First-principles data

We ran hybrid DFT (HSE06) on MgZnO2 (space group P3m1) and found that its calculated lowest direct bandgap is 3.54 eV and its bandgap calculated with spin–orbit coupling (SOC) is 3.52 eV. Experimentally, MgZnO2 (alloy, P63mc) has a band gap of 4.5 eV (film).
We ran DFT (r2SCAN) on the calcium lanthanum silicide CaLa2Si2 (space group P4/mbm) (remark: metallic, and in good metals electrons carry most of the heat) and found that its Pugh's ratio B/G is 1.36, its speed of sound (longitudinal) is 5.11 km/s, its transverse sound velocity is 3.12 km/s, its v_m is 3.44 km/s, its Debye temperature θ_D is 339 K and its lower limit of lattice thermal conductivity is 0.69 W m⁻¹ K⁻¹.
When the (1 0 1) AmOCl surface (space group P4/nmm) (13.6 Å thick layer) is calculated with hybrid DFT (HSE06), the maximum atom-resolved spin moment is 5.392 μ_B.
When the thallium terbium telluride TlTbTe2 (space group R-3m) is calculated with hybrid DFT (HSE06), the undoped electrical conductivity over relaxation time at 600 K is 0.00088 ×10¹⁸ per Ω m s and the undoped electrical conductivity over relaxation time at 900 K is 0.031 ×10¹⁸ per Ω m s.
When Zr3C2Cl2 (space group P-3m1) is calculated with DFT-PBEsol, the calculated density is 5.11 g/cm3 and the density of states at the Fermi level is 0.21 per eV per atom.
When intermetallic KEuPd4 (space group F-43m) is calculated with DFT (r2SCAN), the density of electronic states at ε_F is 1.19 per eV per atom.
We ran DFT (r2SCAN) on the lithium aluminum selenide LiAlSe2 (space group I-42d) (constrained to the LiAlS2 lattice) and found that its mean NN distance is 2.337 Å and its Se-site bond length averaged over the 4 nearest neighbours is 2.347 Å.
When Cs3SrV2F9 (space group P-3m1) is calculated with r2SCAN+U, the avg. Bader charge (Cs) is 0.90 e, the avg. Bader charge (Sr) is 1.70 e, the avg. Bader charge (V) is 1.62 e and the avg. Bader charge (F) is -0.85 e.